{"compound": "pyrite-type NiS2", "space_group": "Pa-3, no. 205", "method": "M11-L", "density of states within about 0.4 eV of the Fermi level [states/eV per atom]": 0.794}
{"compound": "RhCrF6", "space_group": "P-31c, no. 163", "method": "MACE-MPA-0 (machine-learned potential)", "remark": "without LO-TO splitting", "top optical phonon [cm-1]": 558}
{"compound": "Y2ZrNbN4", "space_group": "P2/m", "method": "DFT (r2SCAN)", "electrons per atom (filled shells, N 2p)": 4.1, "band centre from the Fermi level (filled shells, N 2p) [eV]": -4.65}
{"compound": "ordered K1.5Na0.5ThO3", "space_group": "C2/c, no. 15", "system": "Nb-on-Th substitution, reduced coordinates (0, 0.25, 0.25), position 4e", "method": "r²SCAN with HSE06 band edges", "unpaired electrons (charge +1)": 0.00, "unpaired electrons (charge 0)": 1, "unpaired electrons (charge -1)": 2}
{"compound": "VAg3Se2S2", "space_group": "Cmm2, no. 35", "system": "T = 300 K", "method": "r²SCAN+rVV10", "median free path (heat carriers) [nm]": 33, "median speed (heat carriers) [km/s]": 1.5, "median lifetime (heat carriers) [ps]": 21}
{"compound": "amorphous silicon-arsenic-selenium (31 at.% Si, 24 at.% As and 45 at.% Se)", "method": "r²SCAN+rVV10", "remark": "a learned potential made the glass", "density [g/cm³]": 3.58}
{"compound": "Hf2N2S", "space_group": "Immm, no. 71", "system": "Si-on-N substitution", "method": "r²SCAN with HSE06 band edges", "remark": "further charges may be stable", "unpaired electrons (charge +3)": 0.00, "unpaired electrons (charge +2)": 1, "unpaired electrons (charge -1)": 0.00}
{"compound": "monoclinic LaPO4", "method": "PBE0", "bulk modulus [GPa]": 112, "expt.": "bulk modulus = 125 GPa (single crystal, high-pressure single-crystal X-ray diffraction)"}
{"compound": "Pt6AuSb", "space_group": "Fm-3m", "method": "SCAN", "energy of formation [eV/atom]": -0.1}
{"compound": "Nb2ZrB4", "space_group": "Immm, no. 71", "method": "DFT (r2SCAN)", "resistivity times mean free path along worst axis [×10⁻¹⁶ Ω m²]": 27.4}
{"compound": "YTaO4", "space_group": "P21/c", "method": "DFT (r2SCAN)", "vibrational free energy (50 K) [meV/atom]": 66, "vibrational free energy (100 K) [meV/atom]": 65, "vibrational free energy (200 K) [meV/atom]": 55, "vibrational free energy (298 K) [meV/atom]": 39, "vibrational free energy (600 K) [meV/atom]": -49, "vibrational free energy (1000 K) [meV/atom]": -220}
{"compound": "tantalum-nickel-tungsten-boron metallic glass (38 at.% Ta, 26 at.% Ni, 14 at.% W and 22 at.% B)", "method": "DFT (r2SCAN)", "remark": "a learned potential made the glass", "density [g/cm³]": 14.0}
{"compound": "beta-Si3N4", "space_group": "P6_3/m, no. 176", "system": "P-on-N substitution, Wyckoff position 6h (0.33, 0.3, 0.25), at the chemical potential limit most favourable to the defect", "method": "r²SCAN with HSE06 band edges", "remark": "further charges may be stable", "formation energy with Fermi level in mid gap [eV]": 3.09}
{"compound": "LiEuBi", "space_group": "Pnma", "method": "r²SCAN+rVV10", "bulk modulus [GPa]": 35}
{"compound": "Zn3ScLa2", "space_group": "P6_3/mmc, no. 194", "method": "DFT (r2SCAN)", "nearest neighbours (Zn–Zn) [Å]": 2.76, "nearest neighbours (Sc–Zn) [Å]": 2.92, "nearest neighbours (La–La) [Å]": 3.24}
{"compound": "Ga3Zn2Ge5", "space_group": "P-3m1, no. 164", "method": "DFT (r2SCAN)", "volume [Å³/atom]": 20}
{"compound": "Hf2ON2", "space_group": "I4/mmm, no. 139", "system": "F-on-O substitution, optimal growth conditions for forming the defect", "method": "r²SCAN with HSE06 band edges", "formation energy with Fermi level in mid gap [eV]": 0.13}
{"compound": "Al18Ta2Mg3", "space_group": "Fd-3m, no. 227", "method": "DFT (r2SCAN)", "mean linear thermal expansion at 300 K [ppm/K]": 13.3, "mean linear thermal expansion from 300 to 1000 K [ppm/K]": 14.3, "fully quasi harmonic thermal expansion at 300 K [ppm/K]": 14.2, "mean Gruneisen parameter at 300 K": 1.68, "thermal pressure at 300 K [MPa/K]": 3.6, "zero point swelling [% of volume]": 0.69}
{"compound": "A15 AlMo3", "space_group": "Pm-3n, no. 223", "system": "Bi-on-Al substitution, 1-in-8 replacement", "method": "DFT (r2SCAN)", "density of states within about 0.4 eV of the Fermi level [states/eV per atom]": 0.465}
{"compound": "HfZnO3", "space_group": "R3c, no. 161", "system": "lattice fixed to that of ZnGeO3", "method": "DFT (r2SCAN)", "lowest optical phonon at the zone centre (negative if imaginary) [cm⁻¹]": 135.7, "mean electronic relative permittivity": 4.425, "long-wavelength refractive index (mean over directions)": 2.103, "birefringence (extraordinary less ordinary index)": -0.084}
{"compound": "K3NaAg2SbBi", "space_group": "Pm, no. 6", "method": "DFT (r2SCAN)", "energy of formation [eV/atom]": -0.4}
{"compound": "Al5Mg2Y", "space_group": "I4/mmm, no. 139", "method": "DFT (r2SCAN)", "permittivity at 633 nm (ε1)": -9.3, "permittivity at 633 nm (ε2)": 32}
{"compound": "BaCo2Al9", "space_group": "P6/mmm", "method": "DFT (r2SCAN)", "shear modulus [GPa]": 70.1, "Young's modulus [GPa]": 167, "Poisson ratio": 0.19, "density [g/cm³]": 3.89, "hydrostatic bulk modulus [GPa]": 89.4, "universal anisotropy index": 0.12}
{"compound": "NaLaC2O6", "space_group": "Pmc2_1, no. 26", "method": "DFT (r2SCAN)", "remark": "signs depend on the cell's orientation", "ions' part of the Pockels coefficient (r42) [pm/V]": 2.25, "ions' part of the Pockels coefficient (r23) [pm/V]": 2.01, "ions' part of the Pockels coefficient (r51) [pm/V]": -0.50, "ions' part of the Pockels coefficient (r13) [pm/V]": -0.22, "ions' part of the Pockels coefficient (r33) [pm/V]": -0.38}